First-principles data

Sc5Si2Te2 in Cmce / r²SCAN / bulk modulus: 76 GPa
orthorhombic As2 Ca2 Mg1 in Cmc21, As-site Se (Se_As), site 4a at 0 0.18 0.75 / HSE / (+/0) level relative to the valence band maximum: 1.87 eV / (+/0) level's depth below the conduction band minimum: 0.02 eV
trigonal Pd3 Sc2 Zn1 in P-3m1 / r²SCAN / scandium 3d occupation number per atom: 1.8 / band center ε_3d − EF of occupied Sc states: -2.61 eV / palladium 4d occupation number per atom: 9.3 / band center ε_4d − EF of occupied Pd states: -3.56 eV / zinc 3d occupation number per atom: 10 / band center ε_3d − EF of occupied Zn states: -7.29 eV
rhombohedral Cl8 Hg1 Li3 Na3 in R-3m / r²SCAN / Na-site Vzz: -0.23 ×10²¹ V/m² / electric field gradient asymmetry η at the sodium nucleus: 0.96 / Na NQCC (absolute value): 0.572 MHz / highest-frequency Na NQR line: 0.327 MHz
Ba2SbTeSe5 in Cmc21, (100) surface, ending in Ba2SbTeSe5 over Ba2SbTeSe5 / r²SCAN+rVV10 / surface formation energy: 0.47 J m⁻²
HfNiPt in P4/nmm / r²SCAN / electronic density of states N(EF) with SO coupling: 0.35 per eV per atom / cohesive energy including spin-orbit coupling: 6.07 eV per atom
η-uranic oxide / GGA-PBEsol / lowest optical-branch frequency at the BZ center (negative for an imaginary mode): 64.71 cm^-1 / ⟨ε∞⟩: 6.843 / n_avg (long-wavelength limit, mean over directions): 2.616
monoclinic S6 Sn1 Ti2 in C2/m / r²SCAN+rVV10 / calculated lowest direct band-gap energy E_dir: 0.814 eV
NiCrTe2 in P21/c / r²SCAN+rVV10 / Ni-site Vzz: -2.55 ×10²¹ V/m² / electric field gradient asymmetry η at the nickel nucleus: 0.99 / Ni NQCC (absolute value): 9.98 MHz / highest-frequency Ni NQR line: 5.75 MHz / Cr-site Vzz: 1.25 ×10²¹ V/m² / electric field gradient asymmetry η at the chromium nucleus: 0.50
tetragonal Cu1 Nb1 Ti2 in P4/mmm / r²SCAN / plasma frequency: 4.01 eV / √⟨v_F²⟩: 3.09 ×10⁵ m/s / interconnect figure of merit ρλ: 10.1 ×10⁻¹⁶ Ω m² / ωp,min: 3.47 eV / highest plasma frequency ωp in any direction: 4.26 eV / resistivity scaling figure of merit ρλ for the best axis: 9.00 ×10⁻¹⁶ Ω m²
SrZn2Sb2 in P-3m1, Sb on Zn's site, in the growth that favours it most / r²SCAN+rVV10 with HSE06 band edges (remark: further charges may be stable) / defect formation energy at the valence band maximum (q = +1): 1.48 eV
1T-PdTe2 (0001)/hexagonal YGa2 (11-20) junction / r²SCAN+rVV10 / ideal work of separation: 1.73 J m⁻² / minimum interfacial distance: 2.60 Å / interfacial contact potential: 0.43 eV
monoclinic Ca2 Cu1 O6 Te1 in P21/c / r²SCAN / electron effective mass m*: 6.60 m_e
HfAs8O18 in C2/c, O vacancy, site 8f at 0.05 0.46 0.15, in the growth that favours it most / r²SCAN with HSE06 band edges (remark: further charges may be stable; From another starting structure this defect rearranged the whole cell, so a lower form exists, its energies are upper limits, and its levels may be wrong) / defect formation energy E^f for a mid-gap Fermi level: 0.77 eV
monoclinic As2 Fr1 in C2/m / r²SCAN+rVV10 / electron effective mass m*: 0.23 m_e
tetragonal Ge1 La2 N1 Sr1 in P4/mmm / r²SCAN+rVV10 / calculated Eg: 0.00 eV
HoNiGe2 in Cmcm / r²SCAN / Re(ε) at 633 nm: 2.1 / dielectric loss factor ε″ at 633 nm wavelength: 16
cubic Mn2 Si1 V1 in Fm-3m / r²SCAN / interband contribution to ε2 at 3 eV: 35 / interband contribution to ε2 at 5 eV: 8.6
rhombohedral Cd2 S1 Te1 in R3m / HSE / calculated width of the largest electronic gap close to EF: 0.755 eV / calculated gap between the highest occupied and lowest unoccupied levels: 0.755 eV
triclinic S4 V1 Y1 in P-1 / r²SCAN / Eg (r2SCAN, no SOC): 1.50 eV
hexagonal Ir3 La1 Pd2 in P6/mmm / HSE / calculated Eg: 0.00 eV
MgZn2Se3 in I-4m2 / HSE03 / calculated Eg: 2.50 eV
tetragonal cobalt distannide in I4/mcm, +3% uniaxial strain along [110] / DFT-LDA / volume: 17.6 Å³/atom [lab value: unstrained CoSn2 (I4/mcm): volume 18.42 Å³/atom (diffraction)]
rhombohedral Al2 Mg1 Y4 Zn1 in R-3m / r²SCAN / Zn NQCC (absolute value): 2.49 MHz / highest-frequency Zn NQR line: 0.746 MHz / Al-site Vzz: 0.10 ×10²¹ V/m² / electric field gradient asymmetry η at the aluminum nucleus: 0.00 / Al NQCC (absolute value): 0.338 MHz / highest-frequency Al NQR line: 0.101 MHz